Computed values

Q: What does PBEsol give for Zn4P2SbAs5 (space group No. 8)?
A: The formation energy is -0.01 eV/atom.

Task: estimate the MACE-MPA-0 (machine-learned potential) result for Zr6SnPb (space group Pm-3).
Answer: formation energy -0.29 eV/atom

Q: What does HSE06 give for NaLaScSbO6 (space group No. 4)?
A: The formation energy is -2.69 eV/atom.

Q: What does PET-OMat-S (machine-learned potential) give for Sn2Ge3SiN8 (space group No. 160)?
A: The formation energy is 0.02 eV/atom.

Q: What does r2SCAN+rVV10 give for Ge3Se2S (space group Pnma)?
A: The formation energy is -0.23 eV/atom.

Task: estimate the r2SCAN result for Ti6Fe5Pt (space group No. 65).
Answer: formation energy -0.36 eV/atom

Measurements on UB4 (P4/mbm) find a formation enthalpy of -245.6 kJ/mol (tetragonal, 298 K).
Q: What does rev-vdW-DF2 give for UB4 (uranium tetraboride) (space group No. 127)?
A: The formation energy is -0.51 eV/atom.

Q: What does r2SCAN give for Y5RhPt2 (space group No. 55)?
A: The formation energy is -0.94 eV/atom.

Task: estimate the r2SCAN+rVV10 result for RaSeF (space group No. 12).
Answer: formation energy -2.86 eV/atom

Experiment gives NaZnF3 (Pnma) a formation enthalpy of -1341 kJ/mol, or -2.779 eV/atom (powder, 298 K, quantitative DTA of the reaction NaF + ZnF2).
Q: What does r2SCAN+rVV10 give for perovskite sodium trifluorozincate?
A: The formation energy is -2.81 eV/atom.

Q: What does r2SCAN give for Ba2SrAlGe2 (space group No. 72)?
A: The formation energy is -0.53 eV/atom.

When CaMoO4 (I41/a) is measured, the formation enthalpy is -1541.4 kJ/mol (single crystal, 298 K).
Task: estimate the PBEsol result for CaMoO4 (space group P4/nbm).
Answer: formation energy -2.59 eV/atom

Q: What does PET-OMAD-S+D3(BJ) (machine-learned potential) give for InGa3Al2N6 (space group No. 21)?
A: The formation energy is -0.83 eV/atom.

Task: estimate the HSE06 result for ScW2B6 (space group P6/mmm) (remark: doubtful: it includes the strain energy of another functional's geometry).
Answer: formation energy -0.48 eV/atom

Q: What does PBEsol give for Mg6CuAl (space group No. 38)?
A: The formation energy is 0.04 eV/atom.

Q: What does r2SCAN give for BaLaAu10 (space group No. 47)?
A: The formation energy is -0.48 eV/atom.

Q: What does r2SCAN+rVV10 give for AgCuHgGeS4 (space group No. 82)?
A: The formation energy is -0.33 eV/atom.

Q: What does r2SCAN give for MgBe2Te3 (space group No. 9)?
A: The formation energy is -0.62 eV/atom.

Task: estimate the r2SCAN result for a chemically disordered alloy of Cu2Cd0.25Mn0.75SnS4 (space group No. 121).
Answer: formation energy -0.58 eV/atom

Task: estimate the r2SCAN result for Y3CuN (space group No. 63).
Answer: formation energy -0.82 eV/atom

Task: estimate the r2SCAN0 result for L21 Rh2MnGe.
Answer: formation energy -0.87 eV/atom

Task: estimate the HSE06 result for LiC2S2 (space group C2/m).
Answer: formation energy -0.11 eV/atom

In experiments on VS (phase not stated), the formation enthalpy is -45 kcal/mol (298 K).
Task: estimate the r2SCAN result for VS (space group Pmmn).
Answer: formation energy -1.21 eV/atom

Task: estimate the MS-B86bl result for Mg3La4Ge (space group No. 123) (remark: doubtful: it includes the strain energy of another functional's geometry).
Answer: formation energy -0.29 eV/atom

Q: What does r2SCAN+U give for MgNiMnF6 (space group No. 163)?
A: The formation energy is -3.02 eV/atom.

Task: estimate the LDA result for LiCdAlTe3 (space group No. 8) (remark: doubtful: it includes the strain energy of another functional's geometry).
Answer: formation energy -0.55 eV/atom

Task: estimate the HSE06 result for HfNb2 (space group Cmcm).
Answer: formation energy 0.09 eV/atom

Q: What does BLYP give for SrIr2Si2 (space group No. 129) (remark: doubtful: it includes the strain energy of another functional's geometry)?
A: The formation energy is -0.79 eV/atom.

Q: What does PBEsol give for LaCmBr6 (space group P-6)?
A: The formation energy is -2.08 eV/atom.

Task: estimate the r2SCAN result for Na4PbGe2S6 (space group No. 5).
Answer: formation energy -1.00 eV/atom

Q: What does r2SCAN+rVV10 give for SrCaPdZn (space group No. 160)?
A: The formation energy is -0.44 eV/atom.

Q: What does r2SCAN give for TiAgF6 (space group P-1)?
A: The formation energy is -2.77 eV/atom.